Q: What does r2SCAN meta-GGA give for nickel beryllide (NiBe) [#221]?
A: The vibrational entropy (50 K) is 1.0 J/(mol K), the vibrational entropy (100 K) is 6.4 J/(mol K), the vibrational entropy (200 K) is 21.4 J/(mol K), the vibrational entropy (298 K) is 35.2 J/(mol K), the vibrational entropy (600 K) is 65.4 J/(mol K) and the vibrational entropy (1000 K) is 89.8 J/(mol K).

Q: What does r2SCAN+rVV10 give for a-Se-Te-Ge (45 at.% Te and 6 at.% Ge, balance Se) (remark: a learned potential made the glass)?
A: The vibrational entropy at 300 K is 5.69 k_B per atom and the zero-point energy is 20.9 meV/atom.

Q: What does r2SCAN meta-GGA give for La8O8Te3Se [P4/mmm]?
A: The vibrational entropy (50 K) is 82 J/(mol K), the vibrational entropy (100 K) is 228 J/(mol K), the vibrational entropy (200 K) is 460 J/(mol K), the vibrational entropy (298 K) is 628 J/(mol K), the vibrational entropy (600 K) is 954 J/(mol K) and the vibrational entropy (1000 K) is 1204 J/(mol K).

Task: estimate the r2SCAN meta-GGA result for Bi-substituted CuAl₂ (6 of 16 Al sites) (remark: it fails the test of stability).
Answer: volume change on forming from the elements -2.31 %, heat of formation 0.0841 eV/atom and energy above competing phases 0.2439 eV/atom

Task: estimate the r2SCAN+rVV10 result for rhenium(III) chloride (ReCl₃) [#166].
Answer: vibrational entropy (50 K) 15.2 J/(mol K), vibrational entropy (100 K) 40.8 J/(mol K), vibrational entropy (200 K) 87.6 J/(mol K), vibrational entropy (298 K) 122.0 J/(mol K), vibrational entropy (600 K) 188.4 J/(mol K) and vibrational entropy (1000 K) 238.4 J/(mol K)
When it is measured, the standard entropy is 123.8 J/(mol K) (298.15 K).

Q: What does PBEsol+DMFT give for Ti2NSb [P63/mmc]?
A: The electronic heat capacity coefficient γ is 5.756 mJ/(mol K²).

Q: What does r2SCAN, quasi-harmonic to first order, at constant pressure, with the electrons' part, if any give for HfBa₂O₄ [#139]?
A: The heat capacity at constant pressure at 300 K by r2SCAN is 151.9 J/(mol K).

Task: estimate the r2SCAN meta-GGA result for Zr2Fe3Ru [P63/mmc].
Answer: energy above hull 80 meV/atom, cohesive energy 5.54 eV/atom, states at Fermi level 0.58 per eV per atom, unenhanced Sommerfeld coefficient 8.16 mJ/(mol K²) and density 8.12 g/cm³

Task: estimate the r2SCAN meta-GGA result for Sn₂Ru [#140].
Answer: energy above hull 68 meV/atom, cohesive energy 4.37 eV/atom, states at Fermi level 0.57 per eV per atom, unenhanced Sommerfeld coefficient 4.05 mJ/(mol K²), density 9.57 g/cm³ and formation energy with spin-orbit coupling -0.088 eV/atom

Task: estimate the PBEsol+DMFT result for Pd₅Co [#189] (+1.5% isotropic strain within the (10-10) plane).
Answer: electronic heat capacity coefficient γ 91.44 mJ/(mol K²)

Task: estimate the r2SCAN+U result for nickel(II) antimonate (NiSb₂O₆) [#136].
Answer: isochoric heat capacity (50 K) 15.3 J/(mol K), isochoric heat capacity (100 K) 56.7 J/(mol K), isochoric heat capacity (200 K) 123.3 J/(mol K), isochoric heat capacity (298 K) 162.0 J/(mol K), isochoric heat capacity (600 K) 204.3 J/(mol K) and isochoric heat capacity (1000 K) 216.9 J/(mol K)

Q: What does r2SCAN meta-GGA give for CdHgSr [#187]?
A: The energy above hull is 8 meV/atom, the cohesive energy is 1.58 eV/atom, the states at Fermi level is 0.62 per eV per atom, the unenhanced Sommerfeld coefficient is 4.41 mJ/(mol K²), the density is 7.65 g/cm³ and the formation energy with spin-orbit coupling is -0.513 eV/atom.

Q: What does r2SCAN meta-GGA give for Ag₂BaSiSeS₃ [#8]?
A: The vibrational entropy (50 K) is 60.8 J/(mol K), the vibrational entropy (100 K) is 132.8 J/(mol K), the vibrational entropy (200 K) is 236.0 J/(mol K), the vibrational entropy (298 K) is 305.6 J/(mol K), the vibrational entropy (600 K) is 438.4 J/(mol K) and the vibrational entropy (1000 K) is 538.4 J/(mol K).

Q: What does DFT-LDA give for magnesium sulphate (MgSO₄) [#63]?
A: The lowest optical phonon at the zone centre (negative if imaginary) is 152.7 cm⁻¹, the mean linear thermal expansion coefficient at 300 K is 10.97 10⁻⁶/K, the mean Grüneisen parameter at 300 K is 1.027, the heat capacity at constant pressure at 300 K is 95.58 J/(mol K) and the entropy at 298.15 K is 85.50 J/(mol K).
Experiment gives MgSO4 (Cmcm) a linear thermal expansion coefficient of 12.5 10⁻⁶/K (300 K, neutron powder diffraction). Experiment gives MgSO4 (orthorhombic) a standard entropy of 91.6 J/(mol K) (298 K). Experiment gives MgSO4 (phase not stated) a heat capacity of 23.06 cal/(mol K) (298 K).

Task: estimate the r2SCAN meta-GGA result for InAu₅Eu [#119].
Answer: energy above hull 0.0 meV/atom, cohesive energy 3.60 eV/atom, states at Fermi level 0.36 per eV per atom, unenhanced Sommerfeld coefficient 5.95 mJ/(mol K²), density 14.54 g/cm³ and formation energy with spin-orbit coupling -0.507 eV/atom

Task: estimate the r2SCAN+rVV10 result for Bi₂EuCaCs₂ [#115].
Answer: isochoric heat capacity (50 K) 103.8 J/(mol K), isochoric heat capacity (100 K) 133.2 J/(mol K), isochoric heat capacity (200 K) 145.2 J/(mol K), isochoric heat capacity (298 K) 147.6 J/(mol K), isochoric heat capacity (600 K) 149.4 J/(mol K) and isochoric heat capacity (1000 K) 149.4 J/(mol K)

Task: estimate the r2SCAN+rVV10 result for MgEuCsTe₃ [#63].
Answer: energy above hull 59 meV/atom, cohesive energy 3.43 eV/atom, states at Fermi level 0.46 per eV per atom, unenhanced Sommerfeld coefficient 6.54 mJ/(mol K²), density 4.97 g/cm³ and formation energy with spin-orbit coupling -1.354 eV/atom

Q: What does PBEsol+DMFT give for MoReSn₂S₈ [#156]?
A: The electronic heat capacity coefficient γ is 6.24 mJ/(mol K²).

Q: What does r2SCAN meta-GGA give for Al₄GaTi [#36]?
A: The energy above hull is 112 meV/atom, the cohesive energy is 3.83 eV/atom, the states at Fermi level is 0.48 per eV per atom, the unenhanced Sommerfeld coefficient is 6.84 mJ/(mol K²) and the density is 3.94 g/cm³.

Task: estimate the r2SCAN meta-GGA result for Zn₃Ni [#194].
Answer: energy above hull 34 meV/atom, cohesive energy 2.44 eV/atom, states at Fermi level 0.37 per eV per atom, unenhanced Sommerfeld coefficient 3.48 mJ/(mol K²) and density 8.42 g/cm³

Task: estimate the PBEsol+DMFT result for CoTi₃Hf₃SeS [#174] (-0.8% isotropic strain within the (0001) plane).
Answer: electronic heat capacity coefficient γ 14.094 mJ/(mol K²)

Task: estimate the r2SCAN+U result for MnZnMgO₄ [#74].
Answer: isochoric heat capacity (50 K) 9.8 J/(mol K), isochoric heat capacity (100 K) 37.1 J/(mol K), isochoric heat capacity (200 K) 93.1 J/(mol K), isochoric heat capacity (298 K) 126.0 J/(mol K), isochoric heat capacity (600 K) 159.6 J/(mol K) and isochoric heat capacity (1000 K) 168.7 J/(mol K)

Q: What does a learned potential, quasi-harmonic to first order, at constant pressure, without any electrons' part, on a structure that the potential relaxed and DFT didn't give for Cu4Hg2Sn [Cmcm]?
A: The heat capacity at constant pressure at 300 K by a learned potential is 174.3 J/(mol K).

Q: What does r2SCAN meta-GGA give for CrSi2-type tantalum digermanide (TaGe2)?
A: The isochoric heat capacity (50 K) is 19.2 J/(mol K), the isochoric heat capacity (100 K) is 47.7 J/(mol K), the isochoric heat capacity (200 K) is 66.0 J/(mol K), the isochoric heat capacity (298 K) is 70.8 J/(mol K), the isochoric heat capacity (600 K) is 73.8 J/(mol K) and the isochoric heat capacity (1000 K) is 74.4 J/(mol K).